Computed values

- BN (space group F-43m): HSE06+D3 (remark: of the electrons alone, at long wavelengths) refr. index 2.09, birefringence δ 0.000; vs experiment: refractive index = 2.117 (zincblende, nominally at 540-590 nm); BN (hexagonal layered (hBN), P63/mmc): size of the birefringence = 0.9 (single crystal, at 250 nm, optically negative, imaging spectroscopic ellipsometry)
- NbCoTe2 (space group #156): r2SCAN+D3(BJ) a-axis lattice constant 3.983 angstrom, cell length c 6.844 angstrom, volumetric mass density 7.190 g/cc, mean NN distance 2.495 angstrom, mean interlayer distance 6.844 angstrom
- BeCdSn2As4 (space group #121): r2SCAN+rVV10 shifted to the HSE06 gap refractive index extrapolated to infinite wavelength 3.54, high-frequency dielectric constant 12.6, real refractive index (589 nm) 4.25, long-wavelength refractive-index anisotropy 0.039, Δn at 589 nm 0.312, photon energy at which the direct absorption coefficient reaches 1 μm⁻¹ 0.75 eV
- C13H11Cl2N (space group #2): r2SCAN+rVV10 mean atomic volume 10 Å³/atom
- TiSiO4 (space group #4), with the lattice vectors of SiGeO4: PBEsol calculated band gap 3.8 eV
- CaMn2Si4O12 (space group #1): r2SCAN+U bulk modulus K 110 GPa
- half-Heusler TaRhSn: r2SCAN maximum Pockels coefficient r_max 2.20 pm/V, largest EO figure of merit n³r 173 pm/V, highest n³r normalized by the relative permittivity in the field direction 6.48 pm/V, refr. index 4.281
- I4/mmm TaNi2(001) on Pnma NiSi(111): r2SCAN+rVV10 ideal work of separation (W_sep) 4.22 J m⁻², shortest nearest-neighbor distance across the interface 2.19 angstrom, work function of TaNi2 minus that of NiSi 0.38 eV
- K2NaOBr (space group #123): MACE-MPA-0 (machine-learned potential) lowest Γ-point phonon frequency excluding acoustic modes (imaginary reported as negative) 58.75 cm^-1
- amorphous Si65Sr35 oxynitride with 36% N: r2SCAN with HSE06's shift (remark: a learned potential made the glass) calculated Tauc gap energy ET 5.048 eV, optical constant n at 633 nm 1.761
- Sn3Si5GeC3 (space group Cm), -1.5% biaxial strain in the (001) plane: PET-OMAD-S (machine-learned potential) lowest Γ-point phonon frequency excluding acoustic modes (imaginary reported as negative) 90.33 cm^-1
- zinc blende Si0.5Ge0.5, phosphorus dopant on a germanium site neighboring a silicon vacancy, alloy in an ordered configuration: r2SCAN association energy for P_Ge^{1+} + V_Si^{0} ⇌ (P_Ge-V_Si)^{1+} (energy released on pairing) 0.78 eV, association energy for P_Ge^{1+} + V_Si^{1-} ⇌ (P_Ge-V_Si)^{0} (energy released on pairing) 1.01 eV, association energy for P_Ge^{1+} + V_Si^{2-} ⇌ (P_Ge-V_Si)^{1-} (energy released on pairing) 1.37 eV, association energy for P_Ge^{1+} + V_Si^{3-} ⇌ (P_Ge-V_Si)^{2-} (energy released on pairing) 1.58 eV
- Ba2InN (space group Cmcm): r2SCAN+rVV10 product of resistivity and electron mean free path along the least favourable axis 89.0 ×10⁻¹⁶ Ω m²
- ordered Cs1.5Rb0.5AuAs (space group #6): PBEsol+D3(BJ) direction-averaged hole mass mh (harmonic mean) 1.127 m_0
- cubic LaMg (100)/tetragonal MgSiAs2 (101) interface: r2SCAN+rVV10 (remark: this method failed a lab check: work of separation) ideal work of separation (W_sep) 2.22 J m⁻²
- FeAuZn (space group #129): r2SCAN Fermi-level DOS projected onto Fe 3d orbitals (per eV per Fe atom) 0.53, Fermi-level DOS projected onto Au 5d orbitals (per eV per Au atom) 0.066, Fermi-level DOS projected onto Zn 3d orbitals (per eV per Zn atom) 0.009
- TlI3 (space group Pnma), (001) surface, 19.1 Å film: PET-MAD-S 1.6 (machine-learned potential) specific surface energy 0.1 J m⁻²
- ordered LaI0.5Br2.5 (space group #6): r2SCAN+rVV10 shifted to the HSE06 gap photon energy at which the direct absorption coefficient reaches 1 μm⁻¹ 4.33 eV, calculated E_onset − Eg 0.15 eV, photon energy at which the direct absorption coefficient reaches 10 μm⁻¹ 4.46 eV, α at 589 nm (direct transitions only) 0.00 per μm, ideal solar conversion efficiency of a 0.5 micron thick PV cell without phonon-assisted absorption 0.0 %
- BaCdI4 (space group #141): r2SCAN+rVV10 electric field gradient Vzz at I 31.8 ×10²¹ V/m², quadrupole asymmetry parameter for iodine 0.49, magnitude of the I quadrupole coupling constant 528 MHz, highest ν_NQR(I) 152 MHz
- ScAlF6 (space group #148): HSE06 calculated band gap 9.4 eV
- MgHf2Pd2 (space group P4/mbm): r2SCAN DOS at the Fermi level (SOC included) 0.61 per eV per atom
- ordered FeTe0.25Se0.75 (space group #38): r2SCAN+rVV10 energy above hull (E_hull) 3 meV per atom, cohesive energy 4.10 eV/atom, volumetric mass density 5.50 g/cc, ΔHf (incl. SOC) -0.306 eV/atom
- Ni2Ir (space group #12): r2SCAN calculated band gap 0.0 eV
- Sm3BeCrS7 (space group P63): r2SCAN shifted to the HSE06 gap refractive index extrapolated to infinite wavelength 2.63, high-frequency dielectric constant 6.91, real refractive index (589 nm) 2.94, long-wavelength refractive-index anisotropy 0.050, Δn at 589 nm 0.135, photon energy at which the direct absorption coefficient reaches 1 μm⁻¹ 2.16 eV
- Na3Ag5F8 (space group #166): r2SCAN hole eff. mass (ab plane) 1.5 m_0, hole mass parallel to the c-axis 1.4 m_0
- Cu3SbSe4 (space group I-42m), -2.25% biaxial strain in the (110) plane, other dimensions held: r2SCAN DOS within ~0.2 eV of EF 0.220 states/eV per atom, strain energy 11.55 meV per atom, ⟨σ∥⟩ (tension positive) -3.690 GPa
- Nb2Au3 (space group #139): r2SCAN plasma energy ħω_p 6.27 eV, Fermi velocity vF (rms) 6.32 ×10⁵ m/s, product of resistivity and mean free path 8.43 ×10⁻¹⁶ Ω m², ħω_p,min 4.50 eV, Drude plasma energy (maximum over directions) 6.98 eV, ρλ along the most favorable axis 6.77 ×10⁻¹⁶ Ω m²
- Mo2PtCo (space group #25): EAM (force field) polycrystalline shear modulus in the Voigt-Reuss-Hill approximation 22.76 GPa, VRH Young's modulus 64.94 GPa, Poisson's ratio from the Hill-averaged bulk and shear moduli 0.427, polycrystalline longitudinal elastic wave velocity vl 3.775 km/s, polycrystalline transverse sound velocity 1.351 km/s, Debye temperature from elastic wave velocities 185.9 K
- Sr2NiN2 (space group I4/mmm), at 600 K: r2SCAN κph 4.3 W m⁻¹ K⁻¹, κL (isotopically pure) 4.4 W m⁻¹ K⁻¹, lattice thermal conductivity at a grain size of 100 nm 3.5 W m⁻¹ K⁻¹, lattice thermal diffusivity αL 2.0 mm²/s, constant-volume heat capacity 2.17 MJ/(m³ K), heat-capacity-weighted relative anharmonic linewidth (% of phonon frequency) 4.2
- C7H7NO2 (space group #4): r2SCAN+rVV10 number of electrons in occupied 2p states per C atom 2.7, C 2p-band center vs. VBM (occupied states) -4.39 eV, number of electrons in occupied 1s states per H atom 0.7, H 1s-band center vs. VBM (occupied states) -5.02 eV, number of electrons in occupied 2p states per O atom 4.7, O 2p-band center vs. VBM (occupied states) -3.08 eV
- Zr4MnFe3 (space group #123): r2SCAN R at λ = 450 nm 48 %, R at λ = 550 nm 49 %, R at λ = 633 nm 48 %, R at λ = 650 nm 49 %
- SrBePaN3 (space group #11): HSE06 calculated direct gap Eg^dir 3.38 eV, calculated fundamental gap including spin–orbit effects 2.97 eV, calculated spin-orbit-corrected direct band-gap energy 3.37 eV